In the lab, S (Fddd) at ambient pressure shows a volume of 25.76 Å³/atom (298 K, diffraction). Calculations on sulfur (S) [Cmme, orthorhombic] (external pressure of 2 GPa) with r2SCAN+D3(BJ) yield a volume of 21.9 Å³/atom.
With r2SCAN+rVV10, we obtain for a small hole polaron in bismuthyl nitrate (BiO(NO3)) [Pcca, orthorhombic] a trapping energy of 0.80 eV, a level above valence band of 1.80 eV, a distortion energy of 1.00 eV and a hopping barrier of 0.13 eV.
With r²SCAN, we obtain for K4Rh3IrSe8 [R-3m] a mean Bader charge (K) of 0.78 e, a mean Bader charge (Rh) of 0.36 e, a mean Bader charge (Ir) of 0.27 e and a mean Bader charge (Se) of -0.56 e.
With r²SCAN, we obtain for Tl2Ti2O5 [C2/m] a mean Bader basin volume (Tl) of 27.5 Å³, a mean Bader basin volume (Ti) of 7.7 Å³ and a mean Bader basin volume (O) of 15.1 Å³.
Calculations on LaY2S3 [Immm, orthorhombic] with r²SCAN (remark: metallic, and in good metals electrons carry most of the heat) yield a bulk over shear modulus of 2.10, a longitudinal sound speed of 5.51 km/s, a transverse sound speed of 2.97 km/s, a mean sound speed of 3.32 km/s, a Debye temperature of 350 K and a minimum lattice thermal conductivity of 0.80 W/(m K).
Experiment gives bulk Cr2O3 (R-3c) a band gap of 3.3 eV (crystalline). With PBEsol+U, we obtain for a (010)-oriented surface of chromia (Cr2O3) [Immm, orthorhombic] (5.8-Å-thick slab) (remark: not the ground state) a calculated band gap of 0.22 eV.
Calculations on Sr3SnTe4 [P4/mmm] with r2SCAN+rVV10 (remark: has imaginary modes; without LO-TO splitting) yield a highest zone-center phonon frequency of 140 cm-1.
With r²SCAN, we obtain for LiGaSnF6 [P312, trigonal] a mean Bader basin volume (Li) of 2.9 Å³, a mean Bader basin volume (Ga) of 6.5 Å³, a mean Bader basin volume (Sn) of 20.0 Å³ and a mean Bader basin volume (F) of 14.8 Å³.